Calculated properties

With r2SCAN+U, we obtain for CuCd2(PO4)2 (space group P-1) an energy above hull of 0.0 meV/atom and a density of 4.84 g/cm³.
With r2SCAN+rVV10, we obtain for Sr8P5Br (space group I-4) a hole mass (in the ab plane) of 0.93 m_e and a hole mass (along c) of 1.2 m_e.
Calculations on Ca7Rh20B14 (space group Fmmm) with DFT-r2SCAN yield a states at the Fermi level of 0.20 per eV per atom.
Calculations on CoTa2F12 (space group P-1) with r2SCAN+U+rVV10 yield an electron mass (at 7° from a) of 22 m_e and an electron mass (at 19° from the normal to the ac plane) of 38 m_e.
Calculations on antifluorite rubidium oxide with r2SCAN+rVV10 yield a mean electron effective mass of 0.37 electron masses.
Calculations on Pt3AuZn2 (space group P4/mmm) with DFT-r2SCAN (remark: metallic, and in good metals electrons carry most of the heat) yield a bulk over shear modulus of 3.81, a longitudinal sound speed of 3.98 km/s, a transverse sound speed of 1.75 km/s, a mean sound speed of 1.98 km/s, a Debye temperature of 240 K and a minimum lattice thermal conductivity of 0.69 W/(m K).
Calculations on lanthanum dititanate (space group P21) with revPBE+D3 yield a volume of 12.7 Å³ per atom. In the lab, La2Ti2O7 (P21) shows a volume of 12.65 Å³/atom (diffraction).
With MS-PBEl, we obtain for ordered GaSb0.25P0.75 (space group P-43m) an energy of mixing from GaP and GaSb in the F-43m structure of 66.12 meV/atom.
With DFT-r2SCAN, we obtain for LaRhGe3 (space group I4mm) an electrons per atom (filled shells, Ge 4s) of 1.4, a band centre from the Fermi level (filled shells, Ge 4s) of -8.66 eV, an electrons per atom (filled shells, Ge 4p) of 2.6 and a band centre from the Fermi level (filled shells, Ge 4p) of -3.44 eV.
With DFT-r2SCAN, we obtain for lutetium phosphate (space group P4/nbm) a lattice constant a of 5.353 Å, a lattice constant c of 4.364 Å, a density of 7.169 g/cm³, a mean distance to the nearest neighbour of 1.685 Å and a mean distance from P to its 4 nearest neighbours of 1.554 Å. As measured, LuPO4 (I41/amd) has a density of 6.53 g/cm³.
Calculations on Mn2Cu3Sb4 (space group P63/mmc) with DFT-r2SCAN yield a net spin moment (with spin-orbit coupling) of 6.18 μB per formula unit.
With r2SCAN+rVV10 with HSE06 band edges, we obtain for the 1L-WS2/MoSi2(110) interface (remark: this method failed a lab check: a barrier's change between two contacts, against spectra) an electron barrier of 0.434 eV and a hole barrier of 1.63 eV.